First-principles data

When Sc3C2Sb (space group P63/mmc, hexagonal) is calculated with r2SCAN, the energy above the hull (EAH) is 64 meV per atom, the atomisation energy per atom is 5.71 eV/atom, the Fermi-level density of states is 0.53 per eV per atom, the bare electronic specific heat coefficient γ is 7.50 mJ/(mol K²), the theoretical density is 4.69 g/cc and the SOC-corrected formation energy is -0.734 eV/atom.

We ran r2SCAN on HfGaAl2 (space group I4/mmm) and found that its energy above the hull (EAH) is 0.0 meV per atom, its atomisation energy per atom is 4.55 eV/atom, its Fermi-level density of states is 0.27 per eV per atom, its bare electronic specific heat coefficient γ is 2.52 mJ/(mol K²), its theoretical density is 7.38 g/cc and its SOC-corrected formation energy is -0.451 eV/atom.

When TiMoFe4 (space group F-43m, cubic) is calculated with r2SCAN, the energy above the hull (EAH) is 123 meV per atom, the atomisation energy per atom is 4.82 eV/atom, the Fermi-level density of states is 1.00 per eV per atom, the bare electronic specific heat coefficient γ is 14.16 mJ/(mol K²) and the theoretical density is 7.75 g/cc.

When MgTa4Ir5 (space group P4/mmm) is calculated with r2SCAN, the energy above the hull (EAH) is 45 meV per atom, the atomisation energy per atom is 7.53 eV/atom, the Fermi-level density of states is 0.75 per eV per atom, the bare electronic specific heat coefficient γ is 17.8 mJ/(mol K²), the theoretical density is 18.06 g/cc and the SOC-corrected formation energy is -0.618 eV/atom.

In the lab, La3NiInS7 (P63) shows a volume of 23.34 Å³/atom (173 K, diffraction). We ran r2SCAN on La3NiInS7 (space group P63, hexagonal) and found that its equilibrium volume at 300 K is 23.81 Å^3/atom, its theoretical density at a temperature of 300 K is 4.74 g/cc, its bulk modulus without zero-point or thermal effects is 56 GPa, its bulk modulus at 0 K is 55 GPa, its bulk modulus at 300 K is 54 GPa and its isobaric heat capacity at 300 K is 281 J/(mol K).

When LaCuSi2 (space group Cmcm, orthorhombic) is calculated with r2SCAN, the energy above the hull (EAH) is 15 meV per atom, the atomisation energy per atom is 4.94 eV/atom, the Fermi-level density of states is 0.26 per eV per atom, the bare electronic specific heat coefficient γ is 2.44 mJ/(mol K²) and the theoretical density is 5.73 g/cc.

When La4Sb3Se (space group P2/c, monoclinic) is calculated with r²SCAN+rVV10, the energy above the hull (EAH) is 2 meV per atom, the atomisation energy per atom is 5.22 eV/atom, the Fermi-level density of states is 0.31 per eV per atom, the bare electronic specific heat coefficient γ is 5.84 mJ/(mol K²), the theoretical density is 6.26 g/cc and the SOC-corrected formation energy is -1.722 eV/atom.

We ran r2SCAN on Sc8SiTe4Se3 (space group R-3m) and found that its energy above the hull (EAH) is 21 meV per atom, its atomisation energy per atom is 4.82 eV/atom, its Fermi-level density of states is 0.51 per eV per atom, its bare electronic specific heat coefficient γ is 19.2 mJ/(mol K²), its theoretical density is 5.14 g/cc and its SOC-corrected formation energy is -1.465 eV/atom.

When Co0.38Ni0.33B0.29 metallic glass is calculated with r2SCAN (remark: a learned potential made the glass), the vibrational entropy (300 K) is 2.83 k_B per atom and the E_ZPE is 53.8 meV per atom.

We ran r2SCAN on Cr2Ni5Rh5 (space group C2/m, monoclinic) and found that its energy above the hull (EAH) is 86 meV per atom, its atomisation energy per atom is 4.79 eV/atom, its Fermi-level density of states is 1.00 per eV per atom, its bare electronic specific heat coefficient γ is 28.4 mJ/(mol K²) and its theoretical density is 10.16 g/cc.

When BaSrMnS3 (space group Pnma, orthorhombic) is calculated with r²SCAN+rVV10, the heat capacity at constant volume (50 K) is 44.4 J/(mol K), the heat capacity at constant volume (100 K) is 94.2 J/(mol K), the heat capacity at constant volume (200 K) is 130.2 J/(mol K), the heat capacity at constant volume (298 K) is 139.8 J/(mol K), the heat capacity at constant volume (600 K) is 147.0 J/(mol K) and the heat capacity at constant volume (1000 K) is 148.8 J/(mol K).

We ran PBEsol+DMFT on TiNb2Mn3 (space group P4/mmm, tetragonal) (+1% uniaxial strain parallel to [100]) and found that its Sommerfeld constant is 20.688 mJ/(mol K²).

When Y2SiP (space group Cmcm, orthorhombic) is calculated with r2SCAN, the energy above the hull (EAH) is 19 meV per atom, the atomisation energy per atom is 5.44 eV/atom, the Fermi-level density of states is 0.29 per eV per atom, the bare electronic specific heat coefficient γ is 2.72 mJ/(mol K²) and the theoretical density is 4.37 g/cc.

When K2PuOs3O12 (space group C2, monoclinic) is calculated with r2SCAN, the energy above the hull (EAH) is 66 meV per atom, the atomisation energy per atom is 5.19 eV/atom, the Fermi-level density of states is 0.36 per eV per atom, the bare electronic specific heat coefficient γ is 15.1 mJ/(mol K²), the theoretical density is 6.57 g/cc and the SOC-corrected formation energy is -1.691 eV/atom.

In experiments on CoO (Fm-3m), the heat capacity is 55.2 J/(mol K) (298.15 K, evaluated compilation). We ran a learned potential, quasi-harmonic to first order, at constant pressure, on a structure that the potential relaxed and DFT didn't on rock-salt CoO (space group Fm-3m, cubic) and found that its MLIP-predicted specific heat at constant pressure at 300 K is 42.6 J/(mol K).

When Mg4PdPt5 (space group Pmmm, orthorhombic) is calculated with r2SCAN, the energy above the hull (EAH) is 46 meV per atom, the atomisation energy per atom is 4.67 eV/atom, the Fermi-level density of states is 0.39 per eV per atom, the bare electronic specific heat coefficient γ is 9.1 mJ/(mol K²), the theoretical density is 12.68 g/cc and the SOC-corrected formation energy is -0.699 eV/atom.